crystal	symmetry	case	theory	remark	result	observed
InGa3P2As2	P-4m2	-	DD-r2SCANH	-	calculated largest gap near EF 1.595 eV; calculated energy separation between the highest filled and lowest empty states 1.595 eV	-
Mn2Cr3FeO8	R-3m	neutral oxygen monovacancy (V(O)) (next to 3 Cr and 1 Mn), 28-atom host supercell	r2SCANh	doubtful	calculated largest gap near EF 1.231 eV	-
CdAlSbTe	R3m	phosphorus replacing tellurium (P(Te)), 1 out of 7	HSE06	-	calculated largest gap near EF 1.698 eV; calculated energy separation between the highest filled and lowest empty states 0.000 eV	-
In3Ga2P4As	I-4m2	Cd substituting for In (next to 2 As and 2 P), 1 in 9	PBEsol+D3(BJ)	-	calculated largest gap near EF 0.458 eV; calculated energy separation between the highest filled and lowest empty states 0.000 eV	-
CsGdZnTe3	Cmcm	-	r2SCAN0	-	calculated largest gap near EF 2.836 eV; calculated energy separation between the highest filled and lowest empty states 2.836 eV; maximum atom-resolved spin moment 6.847 μ_B	band gap 2.12 eV (orthorhombic, approximate)
KAg2SbSe4	I-42m	neutral selenium monovacancy (V(Se)), 32-atom host supercell	CAM-B3LYP	doubtful	calculated largest gap near EF 3.571 eV	-
CsOsNO3	Pnma	-	CAM-B3LYP	-	calculated largest gap near EF 7.633 eV; calculated energy separation between the highest filled and lowest empty states 7.633 eV	-
MgSe2	R-3m	-	mBJ	-	calculated largest gap near EF 0.671 eV; calculated energy separation between the highest filled and lowest empty states 0.671 eV	-
Sr3SSe2	Immm	neutral Se-on-S antisite, 30-atom cell	HSE06	-	calculated largest gap near EF 3.190 eV; calculated energy separation between the highest filled and lowest empty states 3.190 eV	-
bismuth selenoiodide	Pnma	tellurium replacing iodine (Te(I)), 1 out of 8	PBEsol	-	calculated largest gap near EF 0.843 eV; calculated energy separation between the highest filled and lowest empty states 0.130 eV	undoped BiSeI (Pnma): band gap 1.29 eV (powder, diffuse reflectance)
Ga3Al5P8	Amm2	silicon replacing gallium (Si(Ga)) (site 2 of 2), 1 out of 6	PBEsol	-	calculated largest gap near EF 1.198 eV; calculated energy separation between the highest filled and lowest empty states 0.000 eV	-
melilite-type Sr2MnGe2OS6	-	-	HSE06	not the ground state	calculated largest gap near EF 3.184 eV; calculated energy separation between the highest filled and lowest empty states 3.184 eV; maximum atom-resolved spin moment 4.460 μ_B	band gap 3.51 eV (optical)
MnAlSi	I4mm	bismuth replacing silicon (Bi(Si)), 1 out of 16	LDA	-	calculated largest gap near EF 0.246 eV; calculated energy separation between the highest filled and lowest empty states 0.000 eV	-
AuAsS4	P-1	neutral Au-on-S antisite (site 3 of 4), 36-atom cell	HSE06+D3(BJ)	doubtful	calculated largest gap near EF 0.843 eV	-
HgZn3Se4	Cm	Al substituting for Hg (site 2 of 2), 25% Al	r2SCAN	-	calculated largest gap near EF 1.143 eV; calculated energy separation between the highest filled and lowest empty states 0.000 eV	-
In3GaAl2As6	Cm	-	HSE06	-	calculated largest gap near EF 1.150 eV; calculated energy separation between the highest filled and lowest empty states 1.150 eV	-
tetragonal barium molybdate	-	magnesium replacing molybdenum (Mg(Mo)), 1 out of 4	DD-RSH-CAM	doubtful: the result may owe much to the strain of another method's geometry	calculated largest gap near EF 4.402 eV; calculated energy separation between the highest filled and lowest empty states 4.402 eV; total spin magnetic moment of the cell 2 μ_B; maximum atom-resolved spin moment 0.599 μ_B	undoped BaMoO4 (scheelite, I41/a): optical gap 4.3 eV (powder, solid-state synthesis at 900 C, crystallite size 154 nm, UV-Vis absorption)
Ba2LaTaO6	C2/m	manganese replacing tantalum (Mn(Ta)), 1 out of 4	DD-r2SCANH	-	calculated largest gap near EF 3.061 eV; calculated energy separation between the highest filled and lowest empty states 1.123 eV; total spin magnetic moment of the cell 2 μ_B; maximum atom-resolved spin moment 2.793 μ_B	-
Cs2TeOF4	Cmcm	Se substituting for Te, 1 in 4	HLE17	-	calculated largest gap near EF 5.045 eV; calculated energy separation between the highest filled and lowest empty states 5.045 eV	-
SrGeP2O8	C2/c	neutral P vacancy, 48-atom cell	DD-PBE0	doubtful	calculated largest gap near EF 4.701 eV	-
ZrCl2I2	P2/c	neutral chlorine monovacancy (V(Cl)), 30-atom host supercell	rVV10	-	calculated largest gap near EF 1.525 eV; calculated energy separation between the highest filled and lowest empty states 0.336 eV	-
In2Si2O7	C2/m	Ag substituting for In, 1 in 6	HSE06	-	calculated largest gap near EF 2.345 eV; calculated energy separation between the highest filled and lowest empty states 1.869 eV; total spin magnetic moment of the cell 2 μ_B; maximum atom-resolved spin moment 0.877 μ_B	-
LiLa2MoO6	P2_1/c	neutral lanthanum monovacancy (V(La)), 40-atom host supercell	HSE06	-	calculated largest gap near EF 2.265 eV; calculated energy separation between the highest filled and lowest empty states 1.629 eV; total spin magnetic moment of the cell 1 μ_B; maximum atom-resolved spin moment 0.526 μ_B	-
lutetium orthovanadate	C2/c	rhodium replacing vanadium (Rh(V)), 1 out of 4	B3PW91	-	calculated largest gap near EF 2.194 eV; calculated energy separation between the highest filled and lowest empty states 2.194 eV	undoped LuVO4 (I41/amd): band gap 3.79 eV (normal-incidence reflectance maximum)